DFT results

F11Hg2Sc2Tl3 (C2/m), spin-paired calculation
functional: r2SCAN+rVV10
computed E_gap: 2.78 eV

Al2NbTa (I4/mmm)
functional: DFT (PBE)
electronic density of states near the Fermi level (within about 0.2 eV): 0.435 states/eV per atom
average vF: 5.769 10⁵ m/s

F3OSb (Cmc21)
functional: HSE06 hybrid DFT
computed minimum direct band gap: 4.39 eV

O5PdRb2U (P4/mmm)
functional: r2SCAN+rVV10
ρ: 6.86 g cm⁻³
formation energy with respect to competing phases: 48 meV per atom
cohesive energy (E_coh): 5.25 eV per atom

TeI (R-3m)
functional: optB86b-vdW
mean atomic volume: 36.3 A^3/atom
experimental value: TeI (P-1): volume = 38.50 Å³/atom (diffraction)

B2Ir2Sr (Fddd)
functional: r2SCAN meta-GGA
magnetic moment per atom: 0.00 μB per atom

cubic ruthenium diselenide, at 1.5 GPa
functional: PET-OMAD-S (machine-learned potential)
Hill-averaged shear modulus GH: 103.5 GPa
aggregate Young's modulus Y (VRH): 253.4 GPa
C11: 327.4 GPa
C12: 65.76 GPa
C44: 88.43 GPa
Poisson's ratio νH in the Hill approximation: 0.224

EuO4Sb (P2/c)
functional: r2SCAN meta-GGA
ρ: 7.10 g cm⁻³
formation energy with respect to competing phases: 44 meV per atom
cohesive energy (E_coh): 4.97 eV per atom

Fe4S5Tl (C2/m)
functional: r2SCAN meta-GGA
E_f: -0.58 eV per atom

Mg9Mn3N8 (R-3)
functional: r2SCAN meta-GGA
ρ: 3.39 g cm⁻³
formation energy with respect to competing phases: 44 meV per atom
cohesive energy (E_coh): 3.96 eV per atom

BaCaP2S6 (Pc)
functional: DFT (PBE)
E_f: -1.12 eV per atom

Ba2FO3Sc (I4mm)
functional: r2SCAN meta-GGA
mean atomic volume: 16.6 A^3/atom

BaHgO2 (P63/mmc)
functional: HSE06 hybrid DFT
static k value: 7.8

cubic indium(III) phosphide (F-43m), biaxially strained by +2% in the (111) plane, cell otherwise fixed
functional: DFT-LDA
remark: doubtful: the gap is so narrow that the bands may be inverted
me*: 0.02 m_0
experimental value: unstrained InP (zincblende, F-43m): electron mass = 0.077 m_e (300 K)

AgN2P (I-42d)
functional: HSEsol
computed E_gap: 3.43 eV

BaTa2O6 (P-31m)
functional: r2SCAN meta-GGA
high-frequency dielectric constant ε∞ (r2SCAN): 3.70